Calculated properties

1. Mg2Si (Fm-3m), on the r2SCAN structure: GLLB-SC calculated band gap 0.7 eV; vs experimental value: band gap 0.77 eV (extrapolated to 0 K)
2. Li3PuSb2 (P-3m1): HSE06 calculated band gap 0.5 eV
3. LaRu2 (Fd-3m), cell parameters taken from LaCo2: HSE06 calculated band gap 0.0 eV; vs experimental value: unstrained LaRu2 (Laves, Fd-3m): band gap 0 eV (a metal, no gap)
4. Cu2MgSnTe4 (I-4): HSE06 calculated band gap 0.7 eV
5. Hg11Cd9Te4S16 (P-4): r²SCAN+rVV10 calculated band gap 0.3 eV
6. Ba2CuZn (R3m): HSE06 calculated band gap 0.0 eV
7. Mg2AuN (R-3m): r²SCAN calculated band gap 0.0 eV
8. K2Ga2O2TeS (Pmm2): r²SCAN+rVV10 calculated band gap 0.0 eV
9. Mg2PbHg4Se7 (R3m), under 1 GPa pressure: PBEsol calculated band gap 0.0 eV
10. Ba2AlNbO6 (Fm-3m), -2.4% [111] uniaxial strain: rMS-RPBEl calculated band gap 3.1 eV
11. Mg7In2Ga2 (C2/m): r²SCAN calculated band gap 0.0 eV
12. VNiGa (P-62m): r²SCAN calculated band gap 0.0 eV
13. Er2Rh3Si (R-3m): r²SCAN (remark: 4f levels left out) calculated band gap 0.0 eV
14. hexagonal TaB2, (10-10)-plane biaxial strain: +3%: LDA calculated band gap 0.0 eV; vs experimental value: unstrained TaB2 (P6/mmm): band gap 0 eV (metallic, no gap)
15. HfSnO4 (Cmmm), ε_biax = +1% in the (001) plane, all other strains zero: PBEsol calculated band gap 2.1 eV
16. Co2PdNi4 (R-3m): r²SCAN calculated band gap 0.0 eV
17. C11H20AuClN4O (P-1): HSE06 calculated band gap 4.0 eV
18. Sr2CrMoO6 (P21/c): HSE06 calculated band gap 0.8 eV
19. Na2NpTeO7 (Ama2): HSE06 calculated band gap 3.5 eV
20. SrSnF6 (R-3): HSE06 calculated band gap 7.6 eV
21. high-temperature LiTa3O8 (Pmma): HSE06 calculated band gap 3.9 eV
22. WMoSe2S2 (P-6m2): HSE06 calculated band gap 0.9 eV; vs experimental value: WMoSe2S2 (alloy, P63/mmc): optical gap 1.74 eV (nanostructure, UV-Vis absorbance)
23. thortveitite-type In2Si2O7, (010)-plane biaxial strain: -3%: HSE06 calculated band gap 4.8 eV
24. Rb3K2AgO2Te (P-4m2): DD-r²SCANH calculated band gap 3.8 eV
25. WMo2 (P-1), under 10 GPa pressure: PBEsol calculated band gap 0.0 eV
26. Ca2CoPt3 (C2/m): PBEsol+DMFT calculated band gap 0.0 eV
27. Mg2CdO3 (Cc): HISS calculated band gap 4.1 eV
28. Zr5Ge2Bi2 (Cmce): r²SCAN calculated band gap 0.0 eV
29. RbY(TeO3)2 (Pnma): revPBE+D3 calculated band gap 3.0 eV
30. Rb2MnFeBr6 (C2/m): HSE06 calculated band gap 3.2 eV
31. Pd3Ni7 (C2/m): HSE03 calculated band gap 0.0 eV
32. stannite Cu2CdSiTe4: HSE06 calculated band gap 1.3 eV